DFT (r2SCAN) run on LaYSb2O8 [I-4] finished: bulk over shear modulus = 3.24, longitudinal sound speed = 5.49 km/s, transverse sound speed = 2.57 km/s, mean sound speed = 2.89 km/s, Debye temperature = 361 K, minimum lattice thermal conductivity = 1.0 W/(m K)
DFT (r2SCAN) run on TiV [#6] finished: elastic constant (C46) = 3.4 GPa
DFT (r2SCAN) run on Sc4AuAl12 [Im-3m] finished: mean Bader basin volume (Sc) = 12.2 Å³, mean Bader basin volume (Au) = 35.1 Å³, mean Bader basin volume (Al) = 17.8 Å³
r²SCAN+rVV10 run on rhombohedral KPrTe2(0001)/rhombohedral Al2O3(0001) finished: work of separation = 0.830 J/m², shortest distance across = 2.45 Å, interface dipole = -2.09 eV
r²SCAN+rVV10 run on Ag2HgSnSe2S2 [#5] finished: mean phonon frequency (Ag) = 70 cm-1, mean phonon frequency (Hg) = 55 cm-1, mean phonon frequency (Sn) = 139 cm-1, mean phonon frequency (Se) = 143 cm-1, mean phonon frequency (S) = 243 cm-1
hybrid DFT (HSE06) run on W3V [Fm-3m] finished: volume = 15 Å³ per atom
DFT (r2SCAN) run on CaCuAgIn [#216] finished: plasma frequency = 6.49 eV, rms Fermi velocity = 8.84 ×10⁵ m/s, resistivity times mean free path = 10.9 ×10⁻¹⁶ Ω m²
DFT (r2SCAN) run on ordered PdSn0.5Ge0.5 [#31] finished: shear modulus = 41.9 GPa, Young's modulus = 113 GPa, Poisson ratio = 0.35, density = 9.45 g/cm³, hydrostatic bulk modulus = 122 GPa, universal anisotropy index = 3.0
r²SCAN+rVV10 run on La6GeAs2Te3 [#12] finished: states at the Fermi level = 0.38 per eV per atom
DFT (r2SCAN) run on Ba2IrNbO6 [#225] finished: rms displacement along one axis at 0 K (Ba) = 0.034 Å, rms displacement along one axis at 0 K (Ir) = 0.024 Å, rms displacement along one axis at 0 K (Nb) = 0.030 Å, rms displacement along one axis at 0 K (O) = 0.056 Å
r²SCAN+rVV10 shifted to the HSE06 gap run on C18H14Cl2N2Pd [#15] finished: refractive index at 589 nm (at 18° from c) = 1.77, refractive index at 589 nm (along b) = 2.05, refractive index at 589 nm (at 45° from a) = 2.11
DFT (r2SCAN) run on Nb7Ru6B8 [#175] finished: lattice constant a = 9.546 Å, lattice constant c = 3.112 Å
hybrid DFT (HSE06) run on MgCd2HgTe4 [#111] finished: calculated band gap = 1.4 eV
rVV10 run on Fe2MnGa [#225] finished: lattice constant a = 5.713 Å
WC run on ScAuO2 [#166] finished: electron effective mass = 0.62 electron masses
DFT (PBEsol) run on SeO2 [Fdd2] finished: volume = 14 Å³ per atom; vs lab value: SeO2 (P42/mbc): volume = 14.75 Å³/atom (286 K, diffraction)